Calculated properties

At the DFT (PBEsol) level, VTaN in P4/nmm shows a lowest zone-center optical phonon frequency (negative if imaginary) of 109.2 1/cm, a phonon contribution to the basal-plane electrical resistivity at 300 K of 11.59 uOhm cm, a ρph(300 K) along c of 38.77 uOhm cm, an electron-phonon coupling constant λ of 0.378 and an electron mean free path λ (300 K) of 8.524 nm.

At the DFT (PBEsol) level, AgCo in P-6m2 shows a lowest zone-center optical phonon frequency (negative if imaginary) of 99.48 1/cm.

According to GFN1-xTB (tight binding), V2CN in P4/mmm (-2.4% biaxial strain parallel to (110), zero out-of-plane strain) has a lowest zone-center optical phonon frequency (negative if imaginary) of 130.7 1/cm.

According to DFT (PBEsol), SiTiN2 in P4/nmm has a lowest zone-center optical phonon frequency (negative if imaginary) of -261.0 1/cm.

According to SevenNet-0 (machine-learned potential), TiMnCo in Imma has a lowest zone-center optical phonon frequency (negative if imaginary) of 91.22 1/cm.

Experimentally, CdF2 (Fm-3m) has an electronic permittivity of 2.4 and a refractive index of 1.56 (at 589 nm, 298 K). At the DFT (LDA) level, fluorite CdF2 in Fm-3m shows a lowest zone-center optical phonon frequency (negative if imaginary) of 245.1 1/cm, a mean high-frequency relative permittivity of 2.884, an orientationally averaged refractive index in the long-wavelength limit of 1.698 and a ne − no of 0.000.

According to DFT (PBEsol), PdCd in P-6m2 has a lowest zone-center optical phonon frequency (negative if imaginary) of 102.2 1/cm, a phonon contribution to the basal-plane electrical resistivity at 300 K of 5.995 uOhm cm, a ρph(300 K) along c of 4.381 uOhm cm and an electron mean free path λ (300 K) of 21.34 nm.

At the DFT (LDA) level, LiAg in I4_1/amd shows a lowest zone-center optical phonon frequency (negative if imaginary) of 120.3 1/cm.

At the DFT (LDA) level, AlPtLi2 in F-43m shows a lowest zone-center optical phonon frequency (negative if imaginary) of 215.0 1/cm.

According to DFT (PBEsol), MgLaBN in P4/nmm has a lowest zone-center optical phonon frequency (negative if imaginary) of 97.64 1/cm, a phonon contribution to the basal-plane electrical resistivity at 300 K of 18.57 uOhm cm, a ρph(300 K) along c of 86.50 uOhm cm, an electron-phonon coupling constant λ of 0.499 and an electron mean free path λ (300 K) of 6.536 nm.

At the MACE-MPA-0 (machine-learned potential) level, AgCo2Al in P4/mmm shows a lowest zone-center optical phonon frequency (negative if imaginary) of 30.63 1/cm.

When unstrained Co2LaB2 (I4/mmm) is measured, the resistivity is 70 μΩ cm (polycrystal, 300 K, DC four-probe). According to DFT (PBEsol), Co2LaB2 in I4/mmm (+3% strain along the [001] axis, no transverse cell relaxation) has a lowest zone-center optical phonon frequency (negative if imaginary) of 116.2 1/cm, a phonon contribution to the basal-plane electrical resistivity at 300 K of 26.51 uOhm cm, a ρph(300 K) along c of 18.33 uOhm cm, an electron-phonon coupling constant λ of 0.338 and an electron mean free path λ (300 K) of 6.728 nm.

According to PET-MAD-S 1.6 (machine-learned potential), Al3P2As in I-4m2 has a lowest zone-center optical phonon frequency (negative if imaginary) of 112.8 1/cm, a directionally averaged lattice thermal conductivity κL at 300 K of 56.50 W/m·K, a lattice thermal conductivity perpendicular to the c axis at 300 K of 64.18 W/m·K and a mean phonon thermal conductivity κph at 300 K, excluding phonon-isotope scattering of 56.50 W/m·K.

According to DFT (r2SCAN), PdW2B2 in Immm has a lowest zone-center optical phonon frequency (negative if imaginary) of 119.7 1/cm.

Measurements on SnNiHf (F-43m) find a thermal conductivity of 6.7 W/(m K) (300 K). According to DFT (PBEsol), MgAgAs-type SnNiHf has a lowest zone-center optical phonon frequency (negative if imaginary) of 173.0 1/cm, a directionally averaged lattice thermal conductivity κL at 300 K of 18.66 W/m·K and a mean phonon thermal conductivity κph at 300 K, excluding phonon-isotope scattering of 19.40 W/m·K.

At the DFT (PBEsol) level, MoTiC in R3m shows a lowest zone-center optical phonon frequency (negative if imaginary) of 219.9 1/cm.

In experiments on Ti (P63/mmc), the resistivity is 48 μΩ cm (single crystal, along c, 273 K) and the electron–phonon coupling constant is 0.38 (empirical, from tunnelling, Tc and specific heat). In experiments on Ti (α, hexagonal close-packed, P63/mmc), the resistivity is 45.35 μΩ cm (single crystal, in the basal plane, 298 K). At the DFT (r2SCAN) level, Ti in P6/mmm shows a lowest zone-center optical phonon frequency (negative if imaginary) of 154.8 1/cm, a phonon contribution to the basal-plane electrical resistivity at 300 K of 57.99 uOhm cm, a ρph(300 K) along c of 54.94 uOhm cm, an electron-phonon coupling constant λ of 0.371 and an electron mean free path λ (300 K) of 3.782 nm.

At the DFT (r2SCAN) level, VTa2N3 in P-6m2 shows a lowest zone-center optical phonon frequency (negative if imaginary) of 131.5 1/cm.

According to DFT (PBE), Mo2WRu in Fm-3m has a lowest zone-center optical phonon frequency (negative if imaginary) of -51.06 1/cm.

According to DFT (PBEsol), TaWMo2 in Fm-3m has a lowest zone-center optical phonon frequency (negative if imaginary) of 166.4 1/cm, an electron-phonon coupling constant λ of 0.262 and an electron mean free path λ (300 K) of 17.76 nm.

According to PET-OMAD-S (machine-learned potential), AlHfCN in P3m1 has a lowest zone-center optical phonon frequency (negative if imaginary) of 68.46 1/cm.

At the PET-OMAD-S (machine-learned potential) level, AlCu2Ru in Fm-3m shows a lowest zone-center optical phonon frequency (negative if imaginary) of 181.9 1/cm.

According to DFT (PBEsol), RhRu in R-3m has a lowest zone-center optical phonon frequency (negative if imaginary) of 127.3 1/cm.

At the WC level, Li2O in Fm-3m shows a lowest zone-center optical phonon frequency (negative if imaginary) of 426.1 1/cm.

According to DFT (PBEsol), CuCo2Nb in P4/mmm has a lowest zone-center optical phonon frequency (negative if imaginary) of 145.3 1/cm.

According to DFT (PBEsol), α-Pt2Si (at 5 gigapascals) has a lowest zone-center optical phonon frequency (negative if imaginary) of 146.2 1/cm.

At the DFT (PBEsol) level, calcite-type CdCO3 (uniaxially strained by -0.75% along [0001]) shows a lowest zone-center optical phonon frequency (negative if imaginary) of 85.36 1/cm, a directionally averaged lattice thermal conductivity κL at 300 K of 4.044 W/m·K, a lattice thermal conductivity in the c direction at 300 K of 3.854 W/m·K and a mean phonon thermal conductivity κph at 300 K, excluding phonon-isotope scattering of 4.082 W/m·K.

In experiments on unstrained BaF2 (Fm-3m), the thermal conductivity is 0.109 W/(cm K) (single crystal, 305 K). In experiments on unstrained BaF2 (fluorite, Fm-3m), the thermal conductivity is 11.72 W/(m K) (single crystal, 286 K). According to DFT (PBEsol), cubic BaF2 in Fm-3m (uniaxially strained by +2.4% along [001]) has a lowest zone-center optical phonon frequency (negative if imaginary) of 178.3 1/cm, a directionally averaged lattice thermal conductivity κL at 300 K of 5.763 W/m·K, a lattice thermal conductivity perpendicular to the c axis at 300 K of 5.733 W/m·K, a lattice thermal conductivity in the c direction at 300 K of 5.822 W/m·K and a mean phonon thermal conductivity κph at 300 K, excluding phonon-isotope scattering of 5.775 W/m·K.

According to DFT (PBEsol), Mo3Nb in P2/m has a lowest zone-center optical phonon frequency (negative if imaginary) of 178.0 1/cm, an electron-phonon coupling constant λ of 0.273 and an electron mean free path λ (300 K) of 18.05 nm.

At the DFT (r2SCAN) level, TiCuAl in I4mm shows a lowest zone-center optical phonon frequency (negative if imaginary) of 188.9 1/cm.

At the PBE+D3(BJ) level, graphane (CH) in P-3m1 (under +3% shear between [11-20] and [1-100]) shows a lowest zone-center optical phonon frequency (negative if imaginary) of 1122 1/cm and a mean high-frequency relative permittivity of 3.500.

At the PET-OMAD-S (machine-learned potential) level, ZnPb3Se4 in P3m1 shows a lowest zone-center optical phonon frequency (negative if imaginary) of -31.55 1/cm.